Simulation summary

Q: What does DFT-r2SCAN give for Ba4Mn2Fe2O9 (No. 5)?
A: The mean atomic volume is 15.3 A^3/atom.

Task: estimate the DFT-r2SCAN result for WTa2 (No. 164).
Answer: ρ_ph(300 K) in the ab plane 13.23 uOhm cm, phonon-limited electrical resistivity ρ_c at 300 K 14.24 uOhm cm, λ 0.613 and electron mean free path at 300 K 5.762 nm

Q: What does DFT (LDA) give for GaB3P4 (No. 215) (remark: doubtful: it includes the strain energy of another functional's geometry)?
A: The E_mix (ref. BP and GaP, both F-43m) is 208.6 meV/atom.

Task: estimate the HSE06@PBE result for InAlO3 (No. 160) (-1.5% biaxial strain in the (0001) plane, other dimensions held).
Answer: calculated band gap 4.18 eV

Task: estimate the DFT-r2SCAN result for ordered Ga0.5Al0.5P (No. 115) (+3.6% biaxial strain in the (110) plane, other dimensions held) (remark: doubtful).
Answer: conduction-band effective mass 0.35 m₀

Task: estimate the rev-vdW-DF2 result for CdSb2Br2 (R-3m) (no spin).
Answer: ρ 5.28 g/cc

Task: estimate the DFT-r2SCAN result for ScOsGaAl (No. 129).
Answer: ρ 9.02 g/cc, atomization energy per atom 5.14 eV per atom and density of states at the Fermi level 0.30 per eV per atom

Task: estimate the DFT-r2SCAN result for Gd2MgTe4 (No. 227).
Answer: formation energy per atom -1.47 eV per atom

Task: estimate the DFT-PBEsol result for Ga6PAs2Sb3 (No. 156) (on the lattice of In6PAs2Sb3).
Answer: calculated band gap 0.00 eV

Task: estimate the r2SCAN+rVV10 result for thallium tantalum selenide (No. 217).
Answer: pressure dependence of the mean index of refraction d⟨n⟩/dP 65.16 10⁻³ per GPa, maximum acousto-optic figure of merit M_2 for longitudinal waves 235.7 10⁻¹⁵ s³/kg and maximum Brillouin figure of merit n⁷p²/(ρv) 1744.8 10⁻⁹ m² s/kg

Task: estimate the r2SCAN+rVV10 result for gallium(III) oxide (No. 139).
Answer: ρ 6.15 g/cc, formation energy ΔE_cp relative to the most competing phases 361 meV/atom and atomization energy per atom 4.71 eV per atom
Measurements on Ga2O3 (C2/m) find a cohesive energy of 4.94 eV per atom (heats of formation). Measurements on Ga2O3 (α, R-3c) find a density of 6.48 g/cm³ (293 K).

Task: estimate the PBE+D3(BJ) result for cadmium(II) chloride (No. 166) (+1.6% uniaxial strain along [11-20]).
Answer: min. optical phonon freq. at Γ (imag. as negative) 125.0 cm^-1, orientation-averaged phonon thermal conductivity at 300 K 2.173 W/(m K), in-plane (⊥ c) lattice thermal conductivity at 300 K 2.833 W/(m K), lattice thermal conductivity parallel to c (300 K) 0.853 W/(m K) and orientation-averaged phonon thermal conductivity at 300 K for isotopically pure material 2.187 W/(m K)

Q: What does DFT-r2SCAN give for NaCo(CO3)2 (No. 147)?
A: The calculated band gap is 2.21 eV.

Task: estimate the revTPSS result for germanium monosulfide (No. 187).
Answer: mean atomic volume 18.2 A^3/atom
When GeS (Pnma) is measured, the volume is 20.54 Å³/atom (diffraction).

Q: What does DFT-PBEsol give for RuRhAgCu (No. 216)?
A: The mean atomic volume is 13.9 A^3/atom.

Q: What does DFT-r2SCAN give for Mn2Cu3Si (P63/mmc)?
A: The ρ is 7.09 g/cc, the formation energy ΔE_cp relative to the most competing phases is -10 meV/atom, the atomization energy per atom is 3.99 eV per atom and the density of states at the Fermi level is 0.36 per eV per atom.

Q: What does DFT-r2SCAN give for ScCoC2 (No. 38)?
A: The ρ is 5.10 g/cc, the formation energy ΔE_cp relative to the most competing phases is 2 meV/atom, the atomization energy per atom is 6.35 eV per atom and the density of states at the Fermi level is 0.36 per eV per atom.

Q: What does DFT-HSE06 give for RbLi3BeO3 (Cmmm)?
A: The calculated band gap is 6.37 eV.

Task: estimate the DFT-PBEsol result for zinc blende cadmium selenide (No. 216) (+1.6% biaxial strain in the (111) plane) (remark: without LO-TO splitting).
Answer: top zone-centre optical mode 164 cm^-1
Experimentally, unstrained CdSe (zincblende, F-43m) has a zone-centre TO phonon of 169 cm⁻¹ (300 K).

Task: estimate the DFT-r2SCAN result for TaNiAs2 (No. 62).
Answer: mean atomic volume 16.1 A^3/atom

Q: What does rev-vdW-DF2 give for alpha′-Ag3In (No. 221)?
A: The mean Fermi velocity ⟨v_F⟩ is 12.34 10⁵ m/s.

Task: estimate the DFT-HSE06 result for PdI2Br (No. 70).
Answer: calculated band gap 0.51 eV

Q: What does r2SCAN+rVV10 give for CsPtGe3 (No. 107)?
A: The mean atomic volume is 22.6 A^3/atom.

Task: estimate the DFT-PBEsol result for TiTaCu2 (No. 123).
Answer: ρ 10.40 g/cc, mean nearest-neighbour (NN) spacing 2.608 Å, lattice parameter a 2.996 Å, length of lattice vector c 6.333 Å and mean Cu-site bond distance (CN = 14) 2.821 Å